Calculated properties

1. hcp elemental lithium: r²SCAN in-plane ρλ product 10.10 10⁻¹⁶ Ω m², ρλ along the c-axis 9.535 10⁻¹⁶ Ω m²
2. Pd6CaB3 (P-6m2): r²SCAN total magnetic moment per atom 0.00 μ_B/atom
3. rock-salt SnAs (Fm-3m): GGA-PBEsol electronic mean free path ℓ at 300 K 12.56 nm
4. rock-salt ZrN (Fm-3m), at 8 GPa: DFT-LDA theoretical band gap Eg 0.00 eV; vs measured: ZrN (Fm-3m) at ambient pressure: band gap = 0 eV (a metal, no gap)
5. BiLiSe2 (P3m1): HSEsol cell volume per atom 25.7 Å³/atom
6. L12 Pt3Pb (Pm-3m): GGA-PBE ρ_calc 18.68 g/cm^3, formation energy with respect to competing phases 40 meV per atom, atomization energy per atom 4.96 eV atom⁻¹, total density of states (TDOS) at EF 0.32 per eV per atom
7. Pt2Ni3La (Cmmm): r²SCAN highest magnetic moment on any atom 0.62 Bohr magnetons, Js 0.20 T, modulus of the electron spin polarization P(EF) 49 %, lowest energy among non-FM spin configurations, referenced to FM 22 meV per magnetic atom
8. NaAlH4 (sodium tetrahydroaluminate) (I41/a), under biaxial strain of -1.5% in the (001) plane: GGA-PBE lowest q = 0 optical phonon frequency ν_opt (minus sign if imaginary) 116.9 cm-1, ⟨ε∞⟩ 3.255, mean long-wavelength refractive index 1.804, birefringence (ne − no) 0.048
9. FeGa4As4Se (Cm): r2SCAN+rVV10 ρ_calc 5.27 g/cm^3, atomization energy per atom 3.58 eV atom⁻¹
10. B2 YRh: DFT-LDA (remark: doubtful) electronic DOS in a window of about ±0.2 eV centered on the Fermi energy 0.518 states/eV per atom, mean Fermi velocity ⟨vF⟩ 4.891 10⁵ m/s
11. ScTlSe2 (R-3m): r2SCAN+rVV10 ΔEf -1.46 eV atom⁻¹
12. CuTlF3 (I4/mcm): r²SCAN current spin polarization P (maximized over direction) 0.0 %, maximum altermagnetic spin splitting 0.00 eV, average AM spin splitting 0.000 eV, E(lowest non-altermagnetic order) − E(lowest altermagnetic order) -18.0 meV per magnetic atom